Compound  Space group  Case  Theory  Result  experiment
orthorhombic Cs<sub>2</sub>SnAs<sub>2</sub>  Ibam, no. 72  -  HSE06 hybrid DFT  theoretical least direct gap 2.01 eV  -
orthorhombic Rb<sub>2</sub>AuTaS<sub>4</sub>  Fddd, no. 70  -  HSE06 hybrid DFT  theoretical least direct gap 2.93 eV; theoretical band gap with spin-orbit coupling 2.70 eV; theoretical least direct gap with spin-orbit coupling 2.88 eV  -
triclinic Mn<sub>3</sub>F<sub>10</sub>  P-1, no. 2  -  HSE06 hybrid DFT  theoretical least direct gap 1.74 eV  -
C13H10N2O6  P-1  -  r2SCAN+rVV10  theoretical least direct gap 2.43 eV  -
trigonal Fr<sub>2</sub>SnAs<sub>2</sub>S<sub>6</sub>  P-3m1, no. 164  -  r2SCAN+rVV10  theoretical least direct gap 0.60 eV; theoretical band gap with spin-orbit coupling 0.61 eV; theoretical least direct gap with spin-orbit coupling 0.61 eV  -
triclinic Rb<sub>2</sub>SbCl<sub>3</sub>F<sub>2</sub>  P-1, no. 2  -  HSE06 hybrid DFT  theoretical least direct gap 3.78 eV; theoretical band gap with spin-orbit coupling 3.69 eV; theoretical least direct gap with spin-orbit coupling 3.73 eV  -
rhombohedral Ge<sub>4</sub>TeSe<sub>3</sub>  R3m, no. 160  -  HSE06 hybrid DFT  theoretical least direct gap 0.38 eV; theoretical band gap with spin-orbit coupling 0.23 eV; theoretical least direct gap with spin-orbit coupling 0.29 eV  -
tetragonal Gd<sub>2</sub>VO<sub>4</sub>(PO<sub>4</sub>)  I-4m2, no. 119  -  HSE06 hybrid DFT  theoretical least direct gap 4.64 eV  -
monoclinic K<sub>3</sub>Na<sub>2</sub>TlBr<sub>6</sub>  C2/m, no. 12  -  HSE06 hybrid DFT  theoretical least direct gap 4.61 eV; theoretical band gap with spin-orbit coupling 4.32 eV; theoretical least direct gap with spin-orbit coupling 4.35 eV  -
monoclinic Tl<sub>2</sub>PbVO<sub>4</sub>  P2<sub>1</sub>/m, no. 11  -  r2SCAN+U  theoretical least direct gap 1.08 eV; theoretical band gap with spin-orbit coupling 1.02 eV  -
cubic Ra<sub>2</sub>CmTaO<sub>6</sub>  Fm-3m, no. 225  -  HSE06 hybrid DFT  theoretical least direct gap 4.11 eV; theoretical band gap with spin-orbit coupling 3.53 eV  -
alpha-TeO<sub>2</sub>  P4<sub>1</sub>2<sub>1</sub>2, no. 92  single point on the r2SCAN geometry  HLE17  theoretical least direct gap 3.54 eV  smallest direct gap 3.79 eV (alpha-TeO2 (paratellurite), powder, diffuse reflectance spectroscopy)